Cd2PbO4 in Imma; QSGW with the vertex; band gap by QSGW with the vertex: 2.18 eV; least direct gap by QSGW with the vertex: 2.18 eV [experiment: Cd2PbO4 (amorphous): optical gap = 1.8 eV]
BaGa2SiS6 in P1; QSGW with the vertex; band gap by QSGW with the vertex: 4.67 eV; least direct gap by QSGW with the vertex: 4.79 eV [experiment: BaGa2SiS6 (alloy, R3): band gap = 3.75 eV; BaGa2SiS6 (trigonal, R3): band gap = 3.75 eV]